Formula  Space group  Case  Method  Remark  Cell volume per atom [A^3/atom]  observed
ordered Hf0.5Zr0.5O2  I-4m2  -  DFT (r2SCAN)  -  14  -
CaGeO3  Cmcm  -  DFT (r2SCAN)  -  10  CaGeO3 (Pnma): volume = 10.32 Å³/atom (diffraction)
Sr3Bi2O8  R-3m  -  r²SCAN+D3(BJ)-ATM  -  17  -
Ti4NbIr3  Pmmm  -  DFT (r2SCAN)  -  15  -
Gd2MgNi2  P4/mbm  -  DFT (r2SCAN)  -  20  -
SrLaMgTaO6  Pc  -  DFT (r2SCAN)  -  13  -
Cr4Al3  I4/mmm  +1.6% isotropic strain within the (001) plane  DFT (r2SCAN)  doubtful  14  -
PdSiS4  P-1  -  HSE06+D3(BJ)  -  17  -
Ag2Zn3  R-3m  -  PET-MAD-S 1.6 (machine-learned potential)  -  15  -
Ba2Sc2O5  P4/mmm  -  DFT (r2SCAN)  -  16  -
RbKTe5  Cm  -  MACE-MPA-0 (machine-learned potential)  -  40  -
Mg3STe2  Imm2  -  BEEF-vdW  -  30  -